DFT results

HSE06 hybrid DFT predicts that tetragonal Li₂CaGeO₄ (lithium calcium germanate) (I4̄2m) has a calculated E_g (direct) of 6.29 eV.

rev-vdW-DF2 predicts that rhombohedral Pb₃Bi₂Te₆ (R3̄m) has a ρ_calc of 7.90 g cm⁻³ and a signed distance to the hull of all other phases (positive above) of 0 meV atom⁻¹.

PBE+U predicts that monoclinic Li₂Fe₂(PO₄)(P₂O₇) (Cm) has a heat of formation of -2.4 eV per atom.

GGA-PBE gives Ti2Ta3Ru5 (R-3m) a ρ_calc of 12.29 g cm⁻³, a signed distance to the hull of all other phases (positive above) of 9 meV atom⁻¹, a cohesive energy of 7.36 eV per atom and a DOS(E_F) of 1.19 per eV per atom.

GGA-PBEsol gives cubic LiBa₂Cd (Fm3̄m) a logarithmic average phonon frequency ω_log of 7.1 meV, a London magnetic penetration depth of the defect-free crystal of 64 nm, a superconducting coherence length in the clean limit of 630 nm, a λ_ep⟨(ħω)²⟩ of 57 meV² and a depairing critical current density in the clean limit of 4 MA/cm².

HSE06@PBE gives tetragonal Ca₂AlTaO₆ (P4/mmm) (fixed Pb₂AlTaO₆ cell) a calculated direct gap E_g,dir of 4.249 eV.

In the lab, Sr (Fm-3m) shows a volume of 56.32 Å³/atom (diffraction). PET-OMAD-S (machine-learned potential) predicts that Sr (Fm-3m) has an average volume per atom of 52 Å^3/atom.

PET-OMAD-S (machine-learned potential) gives AuGaO2 (R-3m) (remark: without LO-TO splitting) a highest phonon wavenumber at q = 0 (without LO–TO splitting) of 642 cm^-1.

In the lab, InBr (orthorhombic, Cmcm) shows a density of 4.96 g/cm³ (298 K). r2SCAN meta-GGA predicts that cubic InBr (indium(I) bromide) (Fm3̄m) has a ρ_calc of 4.44 g cm⁻³, a signed distance to the hull of all other phases (positive above) of 55 meV atom⁻¹ and a cohesive energy of 2.58 eV per atom.

r2SCAN+rVV10 gives monoclinic LaMg₂RuO₆ (C2/m) a calculated E_g (direct) of 1.52 eV.

DFT-LDA gives V5CN4 (R-3m) (at 9 GPa) a near-Fermi-level density of states (DOS, window half-width ≈ 0.2 eV) of 0.722 states/eV per atom.

GGA-PBE predicts that tetragonal LaCoSi (P4/nmm) has a ρ_calc of 6.23 g cm⁻³, a signed distance to the hull of all other phases (positive above) of -71 meV atom⁻¹, a cohesive energy of 5.29 eV per atom and a DOS(E_F) of 0.45 per eV per atom.

GGA-PBEsol predicts that rutile-type ruthenium dioxide (-3% (001) biaxial strain) has an ε_⊥ (normal to the (001) plane) of 2.199 %.

r2SCAN meta-GGA gives orthorhombic TaWFe₂B₂ (Pmn2₁) a magnetic moment of 0.0 μB/atom.

r2SCAN meta-GGA gives tetragonal Li₂MoGa₄ (I4/mmm) a heat of formation of -0.2 eV per atom.

r2SCAN meta-GGA gives Ru2BH (P63/mmc) a TD-DFT reflectivity R at λ = 58.4 nm of 36.7 %, a TD-DFT reflectivity R at λ = 30.4 nm of 1.42 %, an inverse absorption coefficient α⁻¹ at 58.4 nm from time-dependent density functional theory of 4.4 nm and an inverse absorption coefficient α⁻¹ at 30.4 nm from time-dependent density functional theory of 18.3 nm.

r2SCAN+rVV10 predicts that orthorhombic Rb₂PdO₂ (Immm) has a ρ_calc of 5.87 g cm⁻³, a signed distance to the hull of all other phases (positive above) of -69 meV atom⁻¹ and a cohesive energy of 3.54 eV per atom.

Experimentally, CdTe (F-43m) has a hole mass of 0.66 m_e (zincblende, 77 K). r2SCAN+rVV10 predicts that zinc-blende CdTe (F-43m) has a hole effective mass (harmonic mean over directions) of 0.202 m0.

r2SCAN meta-GGA gives tetragonal Ce₂AlGe₂ (P4/mbm) a maximum on-site magnetic moment of 0.89 μB, a magnetisation μ_0M of 0.00 T, an absolute value of the spin polarization at E_F of 0.0 % and an energy of the lowest non-ferromagnetic order relative to the ferromagnetic state of -10 meV per magnetic atom.

PBEsol+DMFT at 600 K predicts that orthorhombic VO₂ (vanadium dioxide) (Imma) (double counting: following, kelvin: 600) has a percentage of magnetic-ion-derived states at the poorer edge of the DMFT gap E_g, reported as 0 if E_g is zero or set by a wide band of 0.0 %.

optB86b-vdW gives rhombohedral TmBiPo₃ (R3m) an average volume per atom of 36 Å^3/atom.

When K2MnO4 (Pnma) is measured, the volume is 16.65 Å³/atom (diffraction). r2SCAN+U predicts that K2MnO4 (Fd-3m) has an average volume per atom of 16 Å^3/atom.

PET-OMat-S (machine-learned potential) predicts that L12 LuAl₃ (Pm3̄m) has a lowest zone-center optical phonon frequency (negative if imaginary) of 181.1 cm^-1.

r2SCAN, from the Fermi surface gives LaNi2Sn2 (P4/nmm) a mean free-carrier plasma frequency ω_pl of 4.31 eV.